DFT results

Compound; Space group; Case; Theory; Result; measured
Pd₂CeSi₂(100) slab; I4/mmm, no. 139; 4.1 Å film; HSE06 hybrid DFT; "near-Fermi-level density of states (DOS, window half-width ≈ 0.2 eV) 0.559 states/eV per atom; spin polarization near EF -13.10 %; highest spin moment of any atom 0.994 μ_B"; -
BiMg₂Br; Cmcm, no. 63; -; r2SCAN+rVV10 shifted to the HSE06 gap; "static index of refraction (electronic only) 2.60; ε∞ 6.77; 589 nm refractive index 3.04; optical birefringence (λ → ∞) 0.502; Δn at 589 nm 0.964; direct absorption onset at α = 1 μm⁻¹ 1.80 eV"; -
In₂CrZr₆; P6̄2m, no. 189; -; r2SCAN meta-GGA; "n(In 5p) per atom summed over filled states 2.5; DOS-weighted average of E − EF over occupied In 5p states -1.97 eV"; -
ordered Ga₀.₄Al₀.₆; R3̄m, no. 166; -; r2SCAN meta-GGA; "imaginary part of the dielectric constant due to interband transitions at 3 eV 5.1; imaginary part of the dielectric constant due to interband transitions at 5 eV 1.1"; -
PbSrBa₂S₄; Imma, no. 74; -; r2SCAN shifted to the HSE06 gap + spin-orbit coupling; "direct absorption onset at α = 1 μm⁻¹ 2.87 eV; calculated absorption onset relative to the band gap 0.04 eV; direct absorption onset at α = 10 μm⁻¹ 3.30 eV; α at 589 nm (direct transitions only) 0.00 per μm; ideal PCE at 0.5 μm absorber thickness (direct transitions only) 6.0 %"; -
MoBr₃ (molybdenum tribromide); P6₃/mcm, no. 193; -; r2SCAN+U+rVV10; cell volume per atom 29.9 A^3/atom; MoBr3 (Pmmn): volume = 28.70 Å³/atom (298 K, diffraction)
AlMo₂Ge₃; P1, no. 1; -; r2SCAN meta-GGA; E_f -0.19 eV per atom; -
Fe4TeSe3; Amm2; at 300 K; r2SCAN+rVV10; "frequency at which the normalised accumulated lattice thermal conductivity for 100 nm crystallites reaches 50% 50 cm-1; frequency at which the normalised accumulated lattice thermal conductivity for 100 nm crystallites reaches 90% 134 cm-1"; -
Zn₅MoZr₆; Cmmm, no. 65; -; r2SCAN meta-GGA; "absorption cross section per unit volume of a small sphere in water from 400 to 700 nm 11 μm²/μm³; absorption cross section per unit volume of a small sphere in water from 700 to 1350 nm 4.4 μm²/μm³"; -
Zn₂CdMgS₄; R3m, no. 160; -2.4% uniaxial strain along [11-20]; r2SCAN meta-GGA; "lowest optical-branch frequency at the BZ center (negative for an imaginary mode) 40.25 cm-1; one-third of the trace of the high-frequency dielectric tensor 5.011; n_avg (long-wavelength limit, mean over directions) 2.239"; -
AgRh; Pm3̄m, no. 221; -; r2SCAN meta-GGA; "near-Fermi-level density of states (DOS, window half-width ≈ 0.2 eV) 0.907 states/eV per atom; Fermi-surface average of vF 4.144 10⁵ m/s; spin polarization near EF -78.38 %; highest spin moment of any atom 1.078 μ_B"; -
ZnSn₂O₃; Pmmn, no. 59; two-dimensional structure, 1 layer; MACE-MPA-0+D3(BJ) (machine-learned potential); cleavage energy Ecl 0.34 J/m²; -